TiWSi2O8 [Imm2, #44]; r2SCAN (remark: doubtful: two programs disagree under PBEsol); unit-cell parameter a: 6.109 Å
orthorhombic OsB2 [Pmmn]; revPBE+D3; unit-cell parameter a: 2.849 Å; unit-cell parameter b: 4.646 Å; unit cell dimension c: 4.060 Å [lab value: a = 4.686, b = 2.873, c = 4.078 Å (orthorhombic OsB2 type, 300 K, Pmmn setting, powder XRD, on the paper's own axes)]